Calculated properties

[r²SCAN+rVV10] Cs3 Rb1 S8 W2 (P3̄m1, trigonal): energy of formation = -1.14 eV per atom
[r2SCAN] Ga3 Rh1 Y8 (P6₃mc, hexagonal): electrons per atom (filled shells, Y 4d) = 2.0, band centre from the Fermi level (filled shells, Y 4d) = -1.67 eV, electrons per atom (filled shells, Rh 4d) = 8.3, band centre from the Fermi level (filled shells, Rh 4d) = -2.81 eV, electrons per atom (filled shells, Ga 4s) = 1.2, band centre from the Fermi level (filled shells, Ga 4s) = -6.38 eV
[PBEsol+DMFT] 2H-molybdenum(IV) telluride, at a pressure of 3 GPa: calculated band gap = 0.61 eV [expt.: MoTe2 (P63/mmc) at ambient pressure: band gap = 1.0 eV (indirect, bulk)]
[r²SCAN with HSE06 band edges] O8 Sn3 Ti1 (Immm, orthorhombic), Ti self-interstitial, under the most favorable growth conditions for the defect (remark: further charges may be stable): formation energy with Fermi level at valence band top (charge +4) = -7.05 eV, formation energy with Fermi level at valence band top (charge +3) = -4.74 eV
[r2SCAN] RbCu4Se3 (P4/mmm): energy of formation = -0.45 eV per atom
[r²SCAN+rVV10] Al4 Cd1 S1 Sb4 (R3m, rhombohedral): bulk modulus = 57 GPa
[r²SCANh] Ag1 Cd8 Hg3 Se12 (P1, triclinic): volume = 28.6 Å³ per atom
[PBEsol] Cu3Au-type PdCu₃, Mo-for-Pd substitution, 1-in-8 replacement: density of states within about 0.4 eV of the Fermi level = 0.510 states/eV per atom
[r2SCAN] Ba2Ag3Zn4In (P-4m2): reflectance (450 nm) = 64 %, reflectance (550 nm) = 68 %, reflectance (633 nm) = 71 %, reflectance (650 nm) = 71 %
[r²SCAN+rVV10] Br10 Ce6 Co1 (P1̄, triclinic): site moments (Co) = -0.74 μB
[r2SCAN] Ge1 Ir4 Sn3 (Pm, monoclinic): electrons per atom (filled shells, Ge 4s) = 1.5, band centre from the Fermi level (filled shells, Ge 4s) = -9.22 eV, electrons per atom (filled shells, Ge 4p) = 2.6, band centre from the Fermi level (filled shells, Ge 4p) = -4.06 eV
[LDA] AlGa2NAs2 (Imm2): lowest optical phonon at the zone centre (negative if imaginary) = 65.80 cm⁻¹
[LDA] B4 Fe1 Hf1 (Cmmm, orthorhombic), (010)-oriented surface, slab thickness = 9.0 Å: work function = 4.92 eV
[vdW-DF3-opt2] alpha-TiAu, under +3.38% shear between [110] and [001]: lowest optical phonon at the zone centre (negative if imaginary) = 97.97 cm⁻¹
[r2SCAN] Au1 Ge2 La2 Pd1 (P6̄m2, hexagonal): mean Bader charge (La) = 1.65 e, mean Bader charge (Pd) = -0.91 e, mean Bader charge (Au) = -1.06 e, mean Bader charge (Ge) = -0.66 e
[r2SCAN] RbPb2P5O15 (Pc): volume = 14.3 Å³ per atom [expt.: volume = 14.37 Å³/atom (296 K, diffraction)]
[r2SCAN] Ca3 Cd1 Te4 (P4̄3m, cubic): electronic permittivity = 4.60
[r2SCAN] YOF (C2/c), temperature: 300: lattice thermal conductivity in its best direction at 300 K by the Boltzmann equation in r2SCAN = 2.34 W/(m K), mean lattice thermal conductivity with one isotope of each element at 300 K by the Boltzmann equation in r2SCAN = 2.23 W/(m K), share of the heat-carrying phonons' scattering that is by four-phonon collisions at 300 K by the Boltzmann equation in r2SCAN = 9.7 %, free path beyond which half of the heat is carried at 300 K by the Boltzmann equation in r2SCAN = 28.7 nm, lattice thermal conductivity along a at 300 K by the Boltzmann equation in r2SCAN = 2.18 W/(m K), lattice thermal conductivity along b at 300 K by the Boltzmann equation in r2SCAN = 2.19 W/(m K)
[r2SCAN] MgPt2Si (Cmcm): resistivity times mean free path along worst axis = 27.3 ×10⁻¹⁶ Ω m²
[r²SCAN+rVV10] C₁₈H₁₆O₅S (P1̄, triclinic): volume = 9.3 Å³ per atom
[r2SCAN] Au1 Li1 Te1 (F4̄3m, cubic): density = 8.22 g/cm³, energy above competing phases = 15 meV/atom, cohesive energy = 3.03 eV/atom, states at Fermi level = 0.01 per eV per atom
[r²SCANh] Al2 As4 Mg1 Si1 (Pc, monoclinic): static permittivity = 10.1
[r2SCAN] Au2 In1 Mg1 Sr1 (I4̄m2, tetragonal): nearest neighbours (Au–Au) = 2.77 Å, nearest neighbours (Au–In) = 2.80 Å, nearest neighbours (Mg–Au) = 2.80 Å, nearest neighbours (Sr–Au) = 3.41 Å
[HSE06] Li7 O6 Ta1 (R3, rhombohedral), [0001] axis strained by +2.4%, remaining dimensions unchanged: calculated smallest direct gap = 6.269 eV
[rVV10] S3 Se1 Sn2 (P1̄, triclinic) (remark: doubtful: differences from other cells or methods may come from unequal k-meshes, smearings or other settings): mean electron mass = 0.37 electron masses
[rVV10] 2H-TaSe2 (P63/mmc), +0.8% uniaxial strain along [1-100]: density of states within about 0.2 eV of the Fermi level = 0.869 states/eV per atom, energy relative to the unstrained cell = 0.567 meV/atom, uniaxial stress, positive in tension = 0.990 GPa
[r²SCAN+rVV10] Rb2SnI6 (Fm-3m): energy above hull = 11 meV/atom, cohesive energy = 2.54 eV/atom, density = 4.58 g/cm³, formation energy with spin-orbit coupling = -0.999 eV/atom
[r2SCAN] Si(111) with a SrSi overlayer, with interfacial Sn: interface energy = 0.35 J/m²
[r²SCAN+U] BiFePaO6 (Cmm2): nearest neighbours (Fe–O) = 1.96 Å, nearest neighbours (Bi–O) = 2.11 Å, nearest neighbours (Pa–O) = 2.12 Å
[r2SCAN] AgGeF5 (C2/c): gap slope with pressure = 44.3 meV/GPa, calculated gap slope with log volume = -0.91 eV, calculated least direct gap slope with log volume = -1.03 eV, hydrostatic bulk modulus = 20.6 GPa
[HSEsol] calcium metagermanate perovskite (Pnma, orthorhombic): bulk modulus = 214 GPa [expt.: bulk modulus = 194 GPa (GdFeO3-type perovskite, isothermal, from high-pressure compression)]
[r2SCAN] La3CS2 (C2/c): interband ε2 (0.5 eV) = 7.6, interband ε2 (0.75 eV) = 1.8, interband ε2 (1 eV) = 1.3, interband ε2 (1.25 eV) = 2.3, interband ε2 (1.5 eV) = 3.4, interband ε2 (2 eV) = 4.7